Experiment gives KFe2S3 (Cmcm, Z = 4, diffraction) a conventional cell volume of 542 Å³.
Experiments find that Fe (Im-3m, 2 atoms per cell, 298 K, diffraction) has a conventional cell volume of 24 Å³.
Experiment gives Zn4B6SO12 (I-43m, 46 atoms per cell, 160 K, diffraction) a conventional cell volume of 445 Å³.
Experiments find that SrS (Fm-3m, 8 atoms per cell, diffraction) has a conventional cell volume of 218 Å³.
Experiments find that NH4H2PO4 (KDP type, I-42d, Z = 4, 298 K) has a conventional cell volume of 425 Å³.
Experiments find that K3Li2Nb5O15 (P4bm, 50 atoms per cell, K2O:Li2O:Nb2O5 = 32:24:44 mol%) has a conventional cell volume of 634 Å³.
Experiments find that Ru2Sn3 (chimney-ladder, tP20, P-4c2, 20 atoms per cell) has a conventional cell volume of 378 Å³.
Experiments find that GeH4 (P212121, 20 atoms per cell, 5 K, time-of-flight neutron powder diffraction) has a conventional cell volume of 272 Å³.
Experiments find that Mn2B (I4/mcm, Z = 4, diffraction) has a conventional cell volume of 112 Å³.
Experiment gives Co3S4 (D7_2, Fd-3m, Z = 8) a conventional cell volume of 825 Å³.
Experiment gives C5H5O6N9 (P-1, Z = 2, 107 K, diffraction) a conventional cell volume of 529 Å³.
Experiments find that SrSi2 (P4132, 12 atoms per cell, polycrystal, 295 K, powder XRD with NIST Si standard) has a conventional cell volume of 279 Å³.
Experiments find that C6H9O7NS (P-1, 48 atoms per cell, 93 K, diffraction) has a conventional cell volume of 516 Å³.
Experiment gives CsNa2Fe3P4ClO14 (C2/c, Z = 4, 273 K, diffraction) a conventional cell volume of 1320 Å³.
Experiment gives ZrPt3 (hexagonal, P63/mmc, 16 atoms per cell) a conventional cell volume of 255 Å³.
Experiment gives TbSi2Os2 (I4/mmm, 10 atoms per cell, diffraction) a conventional cell volume of 166 Å³.